Simulation summary

Compound & Symmetry & System & Functional & Remark & Result & measured \\
\hline
CdZr4(PO4)6 & R-3 & electrons & r2SCAN + SOC & The electrons are so heavy that they may hop rather than move in bands, which the calculation assumes & thermoelectric power (TEP) at 300 K with doping of 1e+18 per cubic centimetre -724 μV/K; thermoelectric power (TEP) at 300 K with doping of 1e+19 per cubic centimetre -526 μV/K; thermoelectric power (TEP) at 300 K with doping of 1e+20 per cubic centimetre -326 μV/K & - \\
C$_{14}$H$_7$N$_4$O$_{12}$Rb & No. 2 & - & r2SCAN+rVV10 & - & stiffness coefficient c$_{44}$ 5.9 GPa; stiffness coefficient c$_{55}$ 6.1 GPa; stiffness coefficient c$_{66}$ 6.0 GPa; stiffness coefficient c$_{14}$ 0.0 GPa; stiffness coefficient c$_{15}$ 1.6 GPa; stiffness coefficient c$_{16}$ -1.4 GPa & - \\
AuSn2Sb & R3m & (11-20) surface, 6.2 Å film & PBEsol & - & calculated E$_{gap}$ 0.0 eV & - \\
O20 Sn7 Ti3 & No. 65 & point defect N$_\text{O}$, site 4h at 0.19 0 0.5, in the growth that favours it most & r2SCAN with HSE06 band edges & - & energy of defect formation with the Fermi level at the gap centre 2.76 eV & - \\
dibarium nitride & No. 129 & on the lattice of Ba2O & PBEsol & - & softest optical mode frequency at q = 0 (negative if unstable) 24.25 cm^-1 & - \\
Ge1 Mg2 Sn1 Sr1 & No. 107 & 3 + 3 superlattice & PET-OMat-S (machine-learned potential) & - & E$_f$ -0.4 eV atom⁻¹ & - \\
Br5 Ho4 Ru1 & No. 134 & - & r2SCAN+rVV10 & - & Bader partial charge averaged over Ho sites 1.57 e; Bader partial charge averaged over Ru sites -2.46 e; Bader partial charge averaged over Br sites -0.76 e & - \\
chalcopyrite cadmium germanium phosphide & No. 122 & - & r2SCANh & - & calculated E$_{gap}$ 1.8 eV & band gap = 1.72 eV \\
Ca4Ce3NpN8 & R-3m & - & r2SCAN & - & effective hole mass parallel to the ab plane 15 mₑ & - \\
Hg1 Pb2 Se6 Sn3 & No. 12 & -2% uniaxial strain along [010] & PBEsol & - & ΔE vs. the undeformed cell 1.374 meV/atom; uniaxial stress (+ tensile, − compressive) -0.733 GPa & - \\
As1 Au1 O4 & No. 82 & - & r2SCAN & signs depend on the cell's orientation & ionic contribution to the electro-optic coefficient r$_{51}$ 1.07 pm/V; ionic contribution to the electro-optic coefficient r$_{41}$ 0.06 pm/V; ionic contribution to the electro-optic coefficient r$_{13}$ 0.85 pm/V; ionic contribution to the electro-optic coefficient r$_{63}$ 0.37 pm/V & - \\
Ba2 P4 V1 & No. 122 & double counting: fixed, bands: pbesol, kelvin: 600 & PBEsol+DMFT at 600 K with a fixed double counting, paramagnetic & - & charge gap of the paramagnetic DMFT solution 0.0 eV; DMFT mass renormalization 2.23; linear specific-heat coefficient γ (DMFT, per f.u.) 45.5 mJ/(mol K²); largest persistent on-site moment along one axis in the paramagnetic DMFT solution 1.03 Bohr magnetons; largest instantaneous local magnetic moment along one axis from DMFT 2.00 Bohr magnetons & - \\